Laboratory data

[measured] Ba2ErSbO6 (Fm-3m, Z = 4, experimental value quoted from Saines): volume of the conventional unit cell = 591.9 Å³, or 14.80 Å³ per atom
[measured] MgP2H10O10 (P-1, Z = 1, 223 K, diffraction): volume of the conventional unit cell = 215.1 Å³, or 9.35 Å³ per atom
[measured] Ca (fcc, Fm-3m, 4 atoms per cell, 298 K): volume of the conventional unit cell = 172.8 Å³, or 43.20 Å³ per atom
[measured] Ba2UFeO6 (perovskite, Fm-3m, Z = 4): volume of the conventional unit cell = 584.5 Å³, or 14.61 Å³ per atom
[measured] TlAsH2F10 (P21/c, Z = 4, 200 K, diffraction): volume of the conventional unit cell = 700.9 Å³, or 12.52 Å³ per atom
[measured] La (α hcp, P63/mmc, 4 atoms per cell): volume of the conventional unit cell = 149.7 Å³, or 37.42 Å³ per atom
[measured] ScIr3C (filled Cu3Au type, Pm-3m, Z = 1, slightly carbon-deficient ScIr3C1-x, in equilibrium with ScIr2 and C): volume of the conventional unit cell = 63.71 Å³, or 12.74 Å³ per atom
[measured] EuTe (Fm-3m, 8 atoms per cell, diffraction): volume of the conventional unit cell = 283.9 Å³, or 35.48 Å³ per atom